Simulation summary

sodium zinc phosphate (space group P21/c, monoclinic)
functional: r2SCAN
calculated band gap E_g: 4.58 eV

Ir6Co5Fe (space group P2/m, monoclinic)
functional: r2SCAN
calculated band gap E_g: 0.00 eV

C8H8Cl2N4Pd (space group P-1)
functional: r2SCAN+rVV10
calculated band gap E_g: 2.42 eV

C16H28N6O16U2 (space group P-1, triclinic)
functional: HSE06
calculated band gap E_g: 3.53 eV

InRu4Y5 (space group P4/mmm, tetragonal)
functional: r2SCAN
calculated band gap E_g: 0.00 eV

Al2Ti2HfN5 (space group R-3m, rhombohedral)
functional: HSE06
calculated band gap E_g: 0.00 eV

niobium (space group Cccm, orthorhombic)
functional: r2SCAN+SOC
calculated band gap E_g: 0.00 eV
expt.: Nb (Im-3m): band gap = 0 eV (a metal, no gap)

Co4P4SeS3 (space group R3)
functional: evGW0@r2SCAN
calculated band gap E_g: 1.78 eV

AgTeSe2 (space group P4/mmm, tetragonal)
functional: r2SCAN+rVV10
calculated band gap E_g: 0.00 eV

MgYCu2Si2 (space group P-3m1), on the lattice of MgYPt2Si2
functional: vdW-DF-C09
calculated band gap E_g: 0.00 eV

C10H13N5OS (space group C2, monoclinic)
functional: HSE06
calculated band gap E_g: 3.99 eV

CuFrF3 (space group I4/mcm, tetragonal)
functional: HSE06
calculated band gap E_g: 4.96 eV

Mg2BeCd3Te6 (space group P3m1), -1.5% biaxial strain in the (0001) plane
functional: mBJ
calculated band gap E_g: 2.01 eV

In5P2Sb3 (space group R3m)
functional: GAM
calculated band gap E_g: 0.00 eV

Ca5As3H (space group P63/mcm, hexagonal)
functional: HSE06
calculated band gap E_g: 1.09 eV

lithium copper vanadate (space group Imma, orthorhombic)
functional: HSE06
calculated band gap E_g: 3.32 eV
expt.: optical gap = 2.15 eV (single crystal, along b, ellipsometry on cooling)

Ca2CoZrO6 (space group P21/c)
functional: HSE06
calculated band gap E_g: 2.75 eV

sodium gallate (space group R-3m, rhombohedral), in the AgGaO2 lattice
functional: PBEsol
calculated band gap E_g: 1.31 eV

aragonite (calcium carbonate)
functional: HSE06
calculated band gap E_g: 6.26 eV

GaZn2O2N (space group Cmc21, orthorhombic)
functional: r2SCAN
calculated band gap E_g: 1.57 eV

Ni6Pd2Fe (space group C2/m, monoclinic), (010) surface plane, 5.3 Å slab
functional: HSE06
calculated band gap E_g: 0.00 eV

Sn3Te2Se (space group P-3m1, trigonal)
functional: PBEsol
remark: without spin-orbit coupling
calculated band gap E_g: 0.00 eV

Mg2BaN2 (space group P-3m1, trigonal), pressurized to 9 GPa
functional: r2SCAN0
calculated band gap E_g: 2.78 eV

MgCuP (space group P63mc)
functional: HSE06
calculated band gap E_g: 1.01 eV

ScHBrI (space group R3m, rhombohedral)
functional: HSE06+D3(BJ)
calculated band gap E_g: 3.06 eV

ReTa8Ga7F48 (space group P1, triclinic)
functional: HSE06
calculated band gap E_g: 2.47 eV

BaGe2O3 (space group R32)
functional: r2SCAN
calculated band gap E_g: 1.22 eV

Ta6Nb5Al (space group Immm)
functional: r2SCAN
calculated band gap E_g: 0.00 eV

FeMn5O12 (space group C2/m, monoclinic)
functional: HSE06
calculated band gap E_g: 2.97 eV

ReBaO3 (space group P63/mmc, hexagonal)
functional: HSE06
calculated band gap E_g: 2.26 eV

AgIrHfSc (space group F-43m, cubic)
functional: HSE06
calculated band gap E_g: 0.00 eV

SrBiC2O6 (space group C2/c, monoclinic)
functional: HSE06
calculated band gap E_g: 0.00 eV